Simulation summary

Au2S [Pn-3m], at 4 GPa | PBE | computed E_g^dir 2.097 eV
cristobalite-like BPO4, +1.5% biaxial strain in the (001) plane, other dimensions held | HSE06@PBE | computed E_g^dir 9.576 eV
ZnO [F-43m] | HSE06@PBE | computed E_g^dir 2.453 eV [measured: band gap = 3.27 eV (zinc blende)]
KZnAs [P63/mmc] | HSE06@PBE | computed E_g^dir 1.216 eV
rocksalt SrS [Fm-3m, cubic], +0.75% biaxial strain in the (001) plane | GW (G0W0@PBE) | computed E_g^dir 4.422 eV [measured: unstrained SrS (NaCl structure, Fm-3m): smallest direct gap = 4.83 eV (2 K, at X)]
SnSi3CGe3 [Cm, monoclinic] | PBE | computed E_g^dir 0.291 eV
Al2AsSb [P-4m2, tetragonal], +1.2% uniaxial strain along [001] | HSE06 | computed E_g^dir 1.414 eV
magnesite (MgCO3) [R-3c] | RPBE | computed E_g^dir 5.766 eV
zincblende SiGe, at 2 GPa | mBJ | computed E_g^dir 2.595 eV
KYS2 [R-3m, rhombohedral] | MS2 | computed E_g^dir 3.426 eV
BiSbTe3 [P2/m, monoclinic] | optB88-vdW (remark: doubtful: the gap is so narrow that the bands may be crossed or inverted) | computed E_g^dir 0.073 eV
InAl2P2N [P3m1] | HSEsol | computed E_g^dir 0.703 eV
zincblende ZnS, +2.4% biaxial strain in the (001) plane, other dimensions held | HSE06@PBE | computed E_g^dir 3.121 eV [measured: unstrained ZnS (β, zincblende, F-43m): band gap = 3.84 eV]
cubic BaSnO3 [Pm-3m, cubic], at 10 GPa | GW (G0W0@PBE) | computed E_g^dir 3.587 eV [measured: BaSnO3 (cubic perovskite, Pm-3m) at ambient pressure: smallest direct gap = 3.1 eV (single crystal, optical transmission)]
α-quartz SiO2, +1.2% biaxial strain in the (0001) plane | PBE+D3 | computed E_g^dir 6.085 eV [measured: unstrained SiO2 (P42/mnm): optical gap = 8.75 eV (single crystal, 290 K, optical absorption threshold)]
HfSnO4 [P4/mmm, tetragonal] | HSE03 | computed E_g^dir 2.127 eV